First-principles data

1. simple cubic elemental silicon: AM05+SOC (remark: doubtful) density of states within about 0.4 eV of the Fermi level 0.444 states/eV per atom
2. HfN on 1.8 nm HfO2 and 0.7 nm SiO2, cap plane with 1 Zr, oxygen plane with 3 vacant, contact plane with 4 vacant, second plane with 1 vacant: LDA threshold voltage 0.194 V, effective work function 4.40 eV, work of separation 6.54 J/m²
3. metallic silver, (001) in-plane biaxial strain of -1.5%: SCC-DFTB (tight binding) volume 19 Å³/atom; vs lab value: unstrained Ag (Fm-3m): volume = 17.06 Å³/atom (diffraction)
4. ScCrC2 (P6_3/mmc, no. 194): DFT-r2SCAN density 4.83 g/cm³, energy above competing phases 1 meV/atom, cohesive energy 6.07 eV/atom, states at Fermi level 0.37 per eV per atom
5. BaMgSe2 (Cmc21): DFT-HSE06 calculated band gap 3.1 eV
6. Mg3Sb2 (P-3m1): DFT-PBEsol energy of formation -0.4 eV/atom; vs lab value: formation enthalpy = -68 kcal/mol
7. Pb2SnI6 (P-3m1, no. 164), neutral vacancy on the tin sublattice (V_Sn), 36-atom simulation cell: DFT-PBEsol (remark: doubtful: the moment doesn't fit the electron count, so bands are partly filled on this k-mesh) calculated widest gap near the Fermi level 1.711 eV, calculated gap between filled and empty levels 0.000 eV
8. Ir3Rh (Pm-3m, no. 221): DFT-PBE calculated band gap 0.0 eV
9. TaMo3N4 (P-6m2): DFT-PBEsol bulk modulus 374 GPa
10. B2 rhodium aluminide (Pm-3m, no. 221): rev-vdW-DF2 energy of formation -1.1 eV/atom; vs lab value: formation enthalpy = -1.102 eV/atom (powder, direct synthesis calorimetry)
11. MnMoBr4 (P-42c, no. 112), element: Mo: PBEsol+U+V (U and V by linear response) largest moment of an atom by PBEsol+U+V 4.47 μB
12. zinc-blende ZnS (F-43m): DFT-PBEsol calculated smallest direct gap 2.095 eV; vs lab value: band gap = 3.6 eV (sphalerite)
13. BaRu2O6 (P-31m, no. 162): DFT-HSE06 calculated least direct gap 2.30 eV, density 5.42 g/cm³
14. HfTiB2 (P4/mmm), on the lattice of HfTiC2: DFT-PBEsol mean distance to the nearest neighbour 2.228 Å, mean distance from the B site to its 6 nearest neighbours 2.234 Å
15. uranium digermanide (Cmmm, no. 65): DFT-r2SCAN energy of formation -0.4 eV/atom; vs lab value: formation enthalpy = -20.9 kcal/mol (298 K)
16. Sc4N2S3 (C2/m, no. 12): DFT-r2SCAN calculated least direct gap 1.75 eV
17. LiTi3P4 (R-3m): DFT-r2SCAN energy of formation -1.1 eV/atom
18. CaPd2Ge2 (I4/mmm, no. 139): DFT-r2SCAN net moment 0.0 μB/atom
19. SmThAl6 (P-6m2), interstitial H: DFT-r2SCAN (remark: 4f moments left out) binding energy of one added H atom -0.25 eV, volume that one added H atom takes up 0.9 Å³, change of the cell's net moment with one H atom added 0.00 μB
20. PdClF (I4_1, no. 80): r2SCAN+rVV10 volume 18 Å³/atom
21. CsLiHg2Br6 (P-1, no. 2): DFT-r2SCAN electronic permittivity by r2SCAN 3.87
22. LaMg2Sb2 (P-3m1, no. 164): DFT-r2SCAN volume 29 Å³/atom
23. K4CrAgAs2 (Imm2, no. 44): DFT-r2SCAN largest atomic moment 3.69 μB, magnetisation 0.00 T, lead of parallel spins over the best other order -157 meV per magnetic atom
24. CuTeS (P2_13, no. 198): DFT-r2SCAN volume 20 Å³/atom
25. AlMo3 (P4/mmm, no. 123): PET-MAD-S 1.6 (machine-learned potential) elastic constant C44 57.92 GPa, Poisson's ratio (Hill average) 0.353, longitudinal speed of sound in a polycrystal 5.709 km/s, transverse speed of sound in a polycrystal 2.720 km/s, elastic Debye temperature 367.1 K
26. lutetium cobalt oxide perovskite (Pnma, no. 62): r2SCAN+U density 9.41 g/cm³
27. Li5InTe4 (I-4): HSEsol energy of formation -0.9 eV/atom
28. YNi4As2 (P4_2/mnm, no. 136): r2SCAN+rVV10 density 8.18 g/cm³, cohesive energy 4.97 eV/atom, states at Fermi level 0.72 per eV per atom
29. zirconium disulphide (P2_1/c, no. 14), (001) in-plane biaxial strain of -1.2%: DFT-PBEsol mean electron mass 0.50 m_e
30. rubidium nickel tribromide (Pm-3m, no. 221): DFT-r2SCAN largest atomic moment 1.46 μB, magnetisation 0.00 T, lead of parallel spins over the best other order -238 meV per magnetic atom
31. CaMo6S8 (R-3, no. 148): DFT-r2SCAN density 5.17 g/cm³, cohesive energy 5.00 eV/atom, states at Fermi level 0.681 per eV per atom
32. BaCu2S2 (I4/mmm, no. 139): r2SCAN+rVV10 (remark: without LO-TO splitting) top optical phonon 303 cm-1